Simulation summary

At the LDA level, cubic lithium antimonide (+1.6% equibiaxial strain in (001)) shows a CBM effective mass of 0.39 mₑ. According to GGA-PBE, trigonal Cu2InGaO4 (P-3m1) has a CBM effective mass of 0.46 mₑ. According to PBE+D3, magnesite (magnesium carbonate) (R-3c) has a CBM effective mass of 1.19 mₑ. At the PBE+D3(BJ) level, wurtzite aluminum nitride (P6_3mc) (-2% equibiaxial strain in (0001)) shows a CBM effective mass of 0.31 mₑ. According to LDA, defect chalcopyrite cadmium thiogallate (I-4) (at p = 3 GPa) has a CBM effective mass of 0.21 mₑ. Experimentally, CdGa2S4 (I-4) at ambient pressure has an electron mass of 0.19 m_e (single crystal, in the basal plane, 10 K, analysis of measured exciton spectra). According to r²SCAN, monoclinic Y3Sc2Ga3N8 (Cm) has a CBM effective mass of 0.63 mₑ. At the r²SCAN level, monoclinic TlSbSe2 (C2/c) shows a CBM effective mass of 0.38 mₑ. According to r²SCAN, trigonal GaBNP (P3m1) (under biaxial strain of +3% in the (0001) plane, other dimensions fixed) has a CBM effective mass of 0.23 mₑ.